Laboratory data

## K2Pb(BeF4)2 (palmierite type, R-3m, hexagonal axes, Z = 3, X-ray diffraction)
Experimental results
unit cell volume: 528 Å³

## Cs2H2PtC4N4O (P61, 84 atoms per cell, diffraction)
Experimental results
unit cell volume: 1580 Å³

## C16H36S4Sn (P-421c, Z = 2, 293 K, diffraction)
Experimental results
unit cell volume: 1180 Å³

## GdTiGe (I4/mmm, Z = 4, diffraction)
Experimental results
unit cell volume: 254 Å³

## Sr2Cr2H2OF10 (Cmce, Z = 8, 295 K, diffraction)
Experimental results
unit cell volume: 1650 Å³

## SnP (NaCl type, Fm-3m, 8 atoms per cell, high-pressure phase quenched to ambient, powder X-ray diffraction)
Experimental results
unit cell volume: 170 Å³

## WOCl3 (NbOCl3 type, P42/mnm, 20 atoms per cell, tetragonal cell, X-ray powder diffraction)
Experimental results
unit cell volume: 435 Å³

## NbO (Pm-3m, Z = 3, 298 K, stoichiometric NbO1.000)
Experimental results
unit cell volume: 75 Å³

## Pb3O4 (P42/mbc, 28 atoms per cell, diffraction)
Experimental results
unit cell volume: 523 Å³

## Li5SbS3I2 (Pnnm, 44 atoms per cell, diffraction)
Experimental results
unit cell volume: 1060 Å³

## In4Bi2S9 (P21/m, 30 atoms per cell, diffraction)
Experimental results
unit cell volume: 702 Å³

## ErMg (Pm-3m, 2 atoms per cell, powder, diffraction)
Experimental results
unit cell volume: 52 Å³

## FeS2 (pyrite, Pa-3, 12 atoms per cell)
Experimental results
unit cell volume: 158 Å³

## RbCO2N5 (Cc, 36 atoms per cell, 100 K, diffraction)
Experimental results
unit cell volume: 532 Å³

## La3InN (Pm-3m, Z = 1)
Experimental results
unit cell volume: 135 Å³

## ThNi5 (Zn5Ca type, P6/mmm, Z = 1)
Experimental results
unit cell volume: 84 Å³

## Au2Er (CaC2 type, I4/mmm, Z = 2)
Experimental results
unit cell volume: 120 Å³

## Na3H7Ru (P42/mnm, Z = 4, diffraction)
Experimental results
unit cell volume: 490 Å³

## H6C6BrNO2 (P21/c, 64 atoms per cell, 293 K, diffraction)
Experimental results
unit cell volume: 725 Å³

## B5F6 (I41/a, Z = 8, diffraction)
Experimental results
unit cell volume: 1130 Å³

## H9C4SNO4 (Pc, 38 atoms per cell, 133 K, diffraction)
Experimental results
unit cell volume: 367 Å³

## Tl2HgGeSe4 (tetragonal I-42m, I-42m, Z = 2, X-ray diffraction)
Experimental results
unit cell volume: 433 Å³

## La2O3 (P-3m1, P-3m1, Z = 1, 298 K)
Experimental results
unit cell volume: 82 Å³

## ErAl2 (Fd-3m, Z = 8)
Experimental results
unit cell volume: 473 Å³

## AsS24I3 (R3m, hexagonal axes, 84 atoms per cell, diffraction)
Experimental results
unit cell volume: 2340 Å³

## Ni2MnGa (L2_1, Fm-3m, Z = 4, 298 K)
Experimental results
unit cell volume: 198 Å³

## C12H36AgBiI12N4 (P-1, 66 atoms per cell, 100 K, diffraction)
Experimental results
unit cell volume: 982 Å³

## AgCe3GeS7 (hexagonal, P63, 24 atoms per cell)
Experimental results
unit cell volume: 520 Å³

## Po (α, cubic, Pm-3m, 1 atom, 283 K)
Experimental results
unit cell volume: 37 Å³

## LaAl2Zn2 (I4/mmm, Z = 2, diffraction)
Experimental results
unit cell volume: 203 Å³

## SiO2 (β-cristobalite, Fd-3m, 24 atoms per cell, 523 K)
Experimental results
unit cell volume: 359 Å³

## CdPd3O4 (NaxPt3O4 type, Pm-3n, 16 atoms per cell, X-ray powder diffraction)
Experimental results
unit cell volume: 189 Å³